* LiAcNp$_{2}$N$_{4}$ (space group Cmcm, #63): r2SCAN meta-GGA mean atomic volume 14.9 Å3/atom
* Cs2AgBiCl6 double perovskite (space group Fm-3m): MACE-MPA-0 (machine-learned potential) mean atomic volume 33.3 Å3/atom; vs experiment: volume = 31.43 Å³/atom (293 K, diffraction)
* V$_{2}$Mo$_{3}$O$_{14}$ (space group C2, #5): r2SCAN+rVV10 mean atomic volume 14.0 Å3/atom
* aluminium nitride (space group P4$_{2}$/mnm, #136): SCAN0 mean atomic volume 10.6 Å3/atom; vs experiment: AlN (P63mc): volume = 10.43 Å³/atom (diffraction)